First-principles data

Compound & Space group & System & Theory & Calculated band gap [eV] & expt. \\
\hline
RhSn$_{2}$ & I4/mcm & +3% biaxial strain in the (110) plane & HSE12s & 0.00 & unstrained RhSn2 (C16, I4/mcm): band gap = 0 eV (a metal, no gap) \\
ZrGeTe3Se & Cmc21 & - & HSE06 hybrid DFT & 0.92 & - \\
cubic CaSiO$_{3}$ perovskite & Pm-3m & at 9 GPa & DFT-LDA & 4.94 & - \\
LiMnHP$_{2}$O$_{7}$ & P-1 & - & HSE06 hybrid DFT & 5.45 & - \\
Pt$_{6}$Ge$_{2}$Si & P-62m & - & HSE06 hybrid DFT & 0.00 & - \\
In$_{11}$Sb$_{3}$O$_{24}$ & P1 & - & r2SCAN meta-GGA & 1.70 & - \\
ilmenite-type ZnTiO$_{3}$ & R-3 & - & HSE06 hybrid DFT & 4.77 & band gap = 3.1 eV \\
chalcopyrite MgSiAs2 & I-42d & - & LAK & 1.76 & band gap = 1.83 eV \\
TaMo$_{2}$O$_{6}$ & P4$_{2}$/mnm & - & r2SCAN meta-GGA & 0.00 & - \\
C26H30N8NiS4 & P-1 & - & HSE06 hybrid DFT & 2.36 & - \\
SrCaCuAs2 & Cmc21 & - & HSE06 hybrid DFT & 0.00 & - \\
Zn3HgW2O8 & P1 & +2.4% uniaxial strain along [001], other dimensions held & DFT (PBEsol) & 1.29 & - \\